Simulation summary

With hybrid DFT (HSE06), we obtain for VCu<sub>8</sub> in I4/mmm (+4.5% strain along the [001] axis, no transverse cell relaxation) (remark: not the ground state) a computed band gap of 0.00 eV.
Calculations on Ca<sub>2</sub>PdNiZn in Imm2 ((001) biaxial strain, ε = +3%) with r2SCAN+rVV10 yield a computed band gap of 0.00 eV.
With DD-r2SCANH, we obtain for antifluorite dimagnesium carbide a computed band gap of 1.72 eV.
Calculations on Ti3CuIn in C2/m with DFT (r2SCAN) yield a computed band gap of 0.00 eV.
Calculations on lanthanum antimonide in P6<sub>3</sub>/mmc with hybrid DFT (HSE06) yield a computed band gap of 0.08 eV. Experiment gives LaSb (NaCl type, Fm-3m) a band gap of 0 eV (a metal, no gap).
Calculations on Pd<sub>6</sub>AuIn in C2/m with hybrid DFT (HSE06) yield a computed band gap of 0.00 eV.
With DFT (LDA), we obtain for the (100) surface of CaIr2GaSi in P4/nmm (6.2 Å film) a computed band gap of 0.00 eV.
With hybrid DFT (HSE06), we obtain for MnRhTaO<sub>6</sub> in P4<sub>2</sub>nm a computed band gap of 2.15 eV.
With hybrid DFT (HSE06), we obtain for KBeBr<sub>3</sub> in Cmc2<sub>1</sub> a computed band gap of 5.44 eV.
Calculations on BaBi<sub>2</sub>O<sub>6</sub> in P-31m with WC yield a computed band gap of 1.52 eV. In the lab, BaBi2O6 (P-31m) shows a band gap of 2.6 eV (powder, 295 K, diffuse reflectance).
With HSE12s, we obtain for Hf<sub>2</sub>MoAu in P4/mmm a computed band gap of 0.00 eV.
Calculations on Cu3ZrTeI5 in P31 with hybrid DFT (HSE06) yield a computed band gap of 1.84 eV.